Crystal & Symmetry & Case & Theory & Remark & Result & observed \\
\hline
La$_3$LuO$_6$ & P3m1, no. 156 & - & r2SCAN+D3(BJ) & - & lowest optical phonon at the zone centre (negative if imaginary) 60.66 cm⁻¹; mean electronic relative permittivity 4.431; long-wavelength refractive index (mean over directions) 2.105; birefringence (extraordinary less ordinary index) -0.031 & - \\
CsK$_2$AsO$_4$ & I-42m, no. 121 & at a pressure of 10 GPa & DFT-r2SCAN & - & lowest optical phonon at the zone centre (negative if imaginary) 37.95 cm⁻¹; mean electronic relative permittivity 2.776; long-wavelength refractive index (mean over directions) 1.666; birefringence (extraordinary less ordinary index) -0.007 & - \\
SnTiS$_2$Se$_2$ & P3m1, no. 156 & - & r2SCAN+rVV10 & - & lowest optical phonon at the zone centre (negative if imaginary) 15.71 cm⁻¹ & - \\
Mg$_4$NiZn$_3$ & P4/mmm, no. 123 & - & SevenNet-l3i5 (machine-learned potential) & doubtful: it relaxed to a cell whose proportions differ from the given one's by over 8% & lowest optical phonon at the zone centre (negative if imaginary) 56.19 cm⁻¹ & - \\
Cd2Hg2SeS2Te & Pm & +2% uniaxial strain along [010], other dimensions held & SevenNet-l3i5 (machine-learned potential) & - & lowest optical phonon at the zone centre (negative if imaginary) 19.33 cm⁻¹ & - \\
SnReTe$_4$ & C2/m, no. 12 & - & rVV10 & - & lowest optical phonon at the zone centre (negative if imaginary) 38.80 cm⁻¹ & - \\
rock-salt zinc monoxide & - & -0.75% axial strain in the [001] direction & DFT-PBEsol & - & lowest optical phonon at the zone centre (negative if imaginary) 224.7 cm⁻¹; mean lattice thermal conductivity at 300 K 9.638 W/(m K); lattice thermal conductivity across the c axis at 300 K 9.308 W/(m K); lattice thermal conductivity along the c axis at 300 K 10.30 W/(m K); mean lattice thermal conductivity at 300 K with a single isotope of each element 9.767 W/(m K) & unstrained ZnO (P63mc): thermal conductivity = 60 W/(m K) (300 K), thermal conductivity = 54 W/(m K) (single crystal, along c, 300 K); unstrained ZnO (wurtzite, P63mc): thermal conductivity = 60 W/(m K) (in the basal plane) \\
SrMgAg$_5$ & I-4m2, no. 119 & - & PET-OMat-S (machine-learned potential) & - & lowest optical phonon at the zone centre (negative if imaginary) 57.91 cm⁻¹ & - \\
Sc4ZrTiIn6 & I4/mmm & - & DFT-r2SCAN & - & lowest optical phonon at the zone centre (negative if imaginary) 70.18 cm⁻¹ & - \\
TaB (tantalum monoboride) & Cmcm, no. 63 & +1.5% axial strain in the [001] direction & DFT-r2SCAN & - & lowest optical phonon at the zone centre (negative if imaginary) 168.4 cm⁻¹ & - \\
Cr$_3$Si (trichromium silicide) & Fm-3m, no. 225 & - & DFT (LDA) & - & lowest optical phonon at the zone centre (negative if imaginary) 188.2 cm⁻¹ & - \\
Zn$_2$Mg$_2$SeTe$_3$ & R3m, no. 160 & - & DFT-r2SCAN & - & lowest optical phonon at the zone centre (negative if imaginary) 32.25 cm⁻¹; mean electronic relative permittivity 6.069; long-wavelength refractive index (mean over directions) 2.463; birefringence (extraordinary less ordinary index) -0.082 & - \\
Nb4Pd & C2/m & - & DFT-PBEsol & - & lowest optical phonon at the zone centre (negative if imaginary) 79.48 cm⁻¹ & - \\
La3Cd2Sn4 & C2/m & - & PET-OMAD-S (machine-learned potential) & - & lowest optical phonon at the zone centre (negative if imaginary) 43.28 cm⁻¹ & - \\
CaCdZn$_2$S$_4$ & Amm2, no. 38 & +0.75% axial strain in the [100] direction & DFT-r2SCAN & - & lowest optical phonon at the zone centre (negative if imaginary) 49.69 cm⁻¹; mean electronic relative permittivity 5.012; long-wavelength refractive index (mean over directions) 2.239 & - \\
Lu2BiPO8 & C2 & - & DFT-r2SCAN & - & lowest optical phonon at the zone centre (negative if imaginary) 89.25 cm⁻¹; mean electronic relative permittivity 4.338; long-wavelength refractive index (mean over directions) 2.083 & - \\
Nb$_2$Mo$_4$IrPt & Pmmm, no. 47 & - & PET-OMat-S (machine-learned potential) & - & lowest optical phonon at the zone centre (negative if imaginary) 80.48 cm⁻¹ & - \\
PtNiGeSi & Pmc2$_1$, no. 26 & - & SevenNet-0 (machine-learned potential) & - & lowest optical phonon at the zone centre (negative if imaginary) 51.61 cm⁻¹ & - \\
Ti$_6$O & P-31m, no. 162 & (11-20) plane strained biaxially by +1% & DFT-r2SCAN & - & lowest optical phonon at the zone centre (negative if imaginary) 150.4 cm⁻¹ & - \\
CsInTe$_2$ & I-4m2, no. 119 & - & DFT-HSE06 & - & lowest optical phonon at the zone centre (negative if imaginary) 45.35 cm⁻¹ & - \\
In$_3$Al$_4$P$_4$As$_3$ & R3m, no. 160 & at a pressure of 4 GPa & DFT-r2SCAN & - & lowest optical phonon at the zone centre (negative if imaginary) 33.10 cm⁻¹ & - \\
CsCl-type TiCo & - & (110) plane strained biaxially by +3% & DFT-r2SCAN & - & lowest optical phonon at the zone centre (negative if imaginary) 213.9 cm⁻¹ & - \\
SrMgPd$_6$ & P4/mmm, no. 123 & - & DFT-PBEsol & - & lowest optical phonon at the zone centre (negative if imaginary) 76.34 cm⁻¹; resistivity from phonons at 300 K (in the basal plane) 18.86 μΩ cm; resistivity from phonons at 300 K (along c) 17.73 μΩ cm; electron-phonon coupling constant λ 0.266; electrons' mean free path at 300 K 10.22 nm & - \\
SnSeTe & P-3m1, no. 164 & (0001) plane strained biaxially by +3% & DFT (LDA) & doubtful: it relaxed to a cell whose proportions differ from the given one's by over 8% & lowest optical phonon at the zone centre (negative if imaginary) 41.18 cm⁻¹ & - \\